Within r2SCAN, the (110) facet of monoclinic KGdW2O8 (outermost layer 3 O, subsurface W2O2) is found to have a site-projected magnetic moment of the outermost Gd atoms of 6.88 μ_B.

AuCuZn2 (Pmmn) (biaxial ε_∥ = -0.8%, (001) plane) was studied in HSEsol, where its density of states N(E) averaged over approximately E_F ± 0.2 eV equals 0.202 states/eV per atom.

Within LDA, Nb5Se8 (C2/m) is found to have a density of 7.18 g cm⁻³, an energy above the lowest-energy combination of other phases of 19 meV per atom and a total density of states (TDOS) at E_F of 0.24 per eV per atom.

Within HSE06+BSE, LaFCl2 (P6_3/mmc) (biaxial ε_∥ = +1.6%, (0001) plane) (remark: doubtful) is found to have a binding energy of the first direct exciton of 1.412 eV, an optical gap (lowest bright exciton) of 4.745 eV and a 589 nm refractive index with excitonic contributions included of 1.837.

Si2N2O (Cmc2_1) was studied in HSE06+BSE, where its 589 nm refractive index with excitonic contributions included equals 1.921. As measured, it has a refractive index of 1.85 (sinoite, at 589 nm, greatest principal value).

Within r2SCAN+SOC, Rb2H2Te (C2/c) is found to have a valence-band spin-splitting energy of 0.00 meV, a linear spin-splitting coefficient for holes of 0.00 eV Å, a conduction-band spin splitting of 0.00 meV and a CB spin-splitting coefficient α of 0.00 eV Å.

Within r2SCAN, ScMgAg (P-62m) is found to have a formation energy from the elements of -0.18 eV per atom.

Er2Cr2C3 (C2/m) was studied in r2SCAN, where its 5d-projected local density of states at the Fermi level per eV per erbium atom equals 0.26, its 3d-projected local density of states at the Fermi level per eV per chromium atom equals 0.86 and its 2p-projected local density of states at the Fermi level per eV per carbon atom equals 0.080.

Within r2SCAN, Na2CuAs (Cmcm) is found to have an atomic volume of 20.7 Å³/atom.

Within r2SCAN, Sr2CaPt7Si2 (R-3m) is found to have a N(E_F) of 0.33 per eV per atom.

Within r2SCAN+SOC, free carriers (electrons) in SrTi2O5 (C2) is found to have a maximum PF/τ at room temperature of 4.8 ×10¹⁰ W/(m K² s), a maximum PF/τ at 600 K of 12 ×10¹⁰ W/(m K² s) and a maximum PF/τ at 900 K of 19 ×10¹⁰ W/(m K² s).

Within r2SCAN, Ca3Zn11 (Immm) is found to have an optical reflectivity R at 450 nm of 66 %, an optical reflectivity R at 550 nm of 67 %, an optical reflectivity R at 633 nm of 71 % and an optical reflectivity R at 650 nm of 72 %.

Cu3Fe2(SeO3)6 (P21/c) was studied in r2SCAN+U, where its avg. Bader vol. (Cu) equals 10.1 Å^3, its avg. Bader vol. (Fe) equals 7.7 Å^3, its avg. Bader vol. (Se) equals 15.6 Å^3 and its avg. Bader vol. (O) equals 13.9 Å^3.

Free carriers (electrons) in RbNaS (P4/nmm) was studied in HSE06+SOC, where its S (300 K, doping 1e+18 cm⁻³) equals -337 μV/K, its S (300 K, doping 1e+19 cm⁻³) equals -155 μV/K and its S (300 K, doping 1e+20 cm⁻³) equals -43 μV/K.

Within PBEsol, the (110) facet of CuInSn (F-43m) (film thickness 17.8 Å) is found to have a vacuum work function of 4.34 eV.

Within r2SCAN, Sr2BiRhO6 (C2/m) is found to have an elastic constant C11 of 219 GPa, an elastic constant C12 of 84.6 GPa, an elastic constant C13 of 125 GPa, an elastic constant C22 of 215 GPa, an elastic constant C23 of 94.8 GPa and an elastic constant C33 of 221 GPa.

Within r2SCAN, NaHSO4·H2O (Cc) is found to have an electron polaron coupling constant α of 3.25, an electron polaron binding energy E_p of 192 meV, an electron effective mass including polaronic renormalisation of 1.1 mₑ, an α_h of 15.2 and an average energy of the polar longitudinal-optic modes of 56 meV.

Within r2SCAN+rVV10, CeSe2S (P21/m) (at 600 K) is found to have a κ_lat of 0.97 W m-1 K-1, an isotope-pure lattice thermal conductivity (LTC) of 0.97 W m-1 K-1, a lattice thermal conductivity κ_L for 100 nm grains of 0.83 W m-1 K-1, a lattice component of thermal diffusivity of 0.62 mm²/s, a C_V per unit volume of 1.56 MJ/(m³ K) and a heat-capacity-weighted anharmonic phonon linewidth as a percentage of frequency of 6.9.

Within r2SCAN, MgFeAl4 (Pmma) is found to have a 3d-projected local density of states at the Fermi level per eV per iron atom of 0.53 and a 3p-projected local density of states at the Fermi level per eV per aluminum atom of 0.16.

Within r2SCAN+D4, SrCd2Sb2 (P-3m1) is found to have a formation energy from the elements of -0.65 eV per atom.

Within Stillinger-Weber (force field), Cd5ZnS2Te4 (P3m1) is found to have a minimum optical phonon frequency ω_min at the Γ point (imaginary modes negative) of 29.58 1/cm.

Within r2SCAN+SOC, TiSnS3 (Pnma) (remark: The undoped crystal's own electrons and holes change the coefficient by 10 μV/K or more up to 10¹⁹ per cm³ at 600 K and up to 10²⁰ at 900 K, and the second set's often at heavier doping and lower temperature too. Those values hang on the gap, and on giving electrons and holes the same relaxation time. r2SCAN usually makes a gap too narrow. HSE06 gives these bands a gap of 0.82 eV) is found to have an intrinsic S_aa(300 K) of 582 μV/K, an intrinsic S_aa(600 K) of 340 μV/K, an intrinsic S_aa(900 K) of 242 μV/K, a Seebeck coefficient S_b of the undoped material at room temperature of -224 μV/K, a Seebeck coefficient S_b of the undoped material at 600 K of -140 μV/K and a Seebeck coefficient S_b of the undoped material at 900 K of -104 μV/K.

Within r2SCAN+SOC, TaFe2Rh (P4/mmm) is found to have a Ta orbital moment for magnetization along the c axis of -0.042 μ_B, a Rh orbital moment for magnetization along the c axis of 0.007 μ_B, a Ta orbital magnetic moment (spin quantization axis along a) of -0.042 μ_B and a Fe orbital magnetic moment (spin quantization axis along a) of 0.059 μ_B.

Within HSE06, orthorhombic HoFeO3 (remark: 4f levels left out) is found to have a theoretical bandgap energy of 3.63 eV. Experiment gives it a band gap of 2.07 eV (orthorhombic GdFeO3-type perovskite, powder, 300 K, UV-Vis-NIR absorption).

Within HSE06+D3, Sb4AsPTeS3 (Cm) is found to have a ΔE_mix vs. Cm Sb4As2TeS3 and Cm Sb4P2TeS3 of 5.533 meV per atom.

Within r2SCAN, beta-MnB is found to have a product of resistivity and electron mean free path along the least favourable axis of 26.1 ×10⁻¹⁶ Ω m² and a charge-current spin polarization P_j of -25 %.

Within r2SCAN, orthorhombic AgTaO3 is found to have a formation energy from the elements of -2.23 eV per atom.

LaAuS2 (Pbcm) was studied in HSE06, where its theoretical widest DOS gap near the Fermi level E_F equals 2.048 eV and its theoretical E_gap (HOMO-LUMO) equals 2.048 eV.

Within r2SCAN+rVV10, C11H10AgN3O3 (P2/c) is found to have an electron density-of-states effective mass of 4.6 mₑ, a conduction band effective density of states N_c at room temperature of 2.5e+20 per cm³, a ΔE to next CB of 0.00 eV, an effective mass of holes of 11 mₑ, a m_dh* of 9.8 mₑ and a valence-band effective DOS at room temperature of 7.7e+20 per cm³.

Ni2CoAl (I4/mmm) was studied in r2SCAN, where its L* value equals 83, its a* equals 0.00, its CIE b* equals 1 and its CIE 1976 a,b chroma equals 1.

A vacancy on the O sublattice (V_O) in Ba2LaBiO6 (C2/m) (Wyck. 4i, x/a = 0.27, y/b = 0, z/c = 0.19) was studied in r2SCAN with HSE06 band edges (remark: further charges may be stable), where its spectral width of the emission at room temperature (h⁺ capture, initial q = 0) equals 0.58 eV.

Within r2SCAN, LiIrF6 (R-3) is found to have a max. phonon frequency of 695 1/cm, a phonon band center of 301 1/cm, an equivalent Debye temperature for the first phonon frequency moment of 577 K, a maximum phonon gap of 125 1/cm, an energy of zero-point lattice vibrations of 56.0 meV per atom and a gravimetric heat capacity at constant volume (298 K) of 0.519 J/(g K).